First-principles data

Measurements on MnFe2Si (Fm-3m) find a saturation moment per atom of 0.525 μB (magnetization). Calculations on manganese iron silicide (MnFe2Si) [P4_2/mmc, #131] with DFT-PBEsol yield a magnetization M of 0.75 μ_B/atom.
With r²SCAN+rVV10, we obtain for holmium antimonide (Ho4Sb3) [I-43d, #220] a density of states at the Fermi level of 0.90 per eV per atom.
With DFT (r2SCAN), we obtain for Mg3Ru5P4 [Pm] a single-crystal elastic constant C46 of -19.1 GPa.
Calculations on lutetium nickel boride (Lu2Ni3B6) [Cmmm, #65] with DFT (r2SCAN) yield a formation energy of -0.63 eV per atom.
With DFT (r2SCAN), we obtain for CsCl-type TmAu a real part of the dielectric function at 633 nm of -6.1 and an imaginary dielectric function ε2(633 nm) of 5.1.
With DFT (r2SCAN), we obtain for Zr3Au4Sn4 [I-42m] a hole eff. mass (ab plane) of 0.36 m0.
With HSE06+D3(BJ), we obtain for Sn4PtS10 [C2/m] (remark: doubtful: differences from other cells or methods may come from unequal k-meshes, smearings or other settings) a calculated electronic band gap of 2.17 eV.
Calculations on NbPd4Pt intermetallic [Cmmm, #65] with DFT (r2SCAN) yield an electronic density of states N(EF) with SO coupling of 0.67 per eV per atom.
With PET-OMat-S (machine-learned potential), we obtain for BaSr3Al8 [P3m1] a frequency of the lowest Γ-point optical mode (negative values denote imaginary frequencies) of 81.84 1/cm.
With DFT (r2SCAN), we obtain for copper mercury sulfide (CuHg3S4) [Pmn2_1, #31] a formation energy of -0.19 eV per atom.
With HSE06 with spin–orbit coupling, we obtain for electrons as charge carriers in cerium hafnium oxide (CeHf3O8) [P1, #1] (remark: The electrons are so heavy that they may hop rather than move in bands, which the calculation assumes) a thermopower at 900 K for a doping level of 1e+18 cm⁻³ of -894 μV/K, a thermopower at 900 K for a doping level of 1e+19 cm⁻³ of -696 μV/K, a thermopower at 900 K for a doping level of 1e+20 cm⁻³ of -497 μV/K and a thermopower at 900 K for a doping level of 1e+21 cm⁻³ of -298 μV/K.
Calculations on a (100) slab of rubidium sodium lanthanum fluoride (Rb2NaLaF6) [I4/m, #87] (6.3-Å-thick slab) with HISS yield a CBM depth below vacuum of 1.14 eV.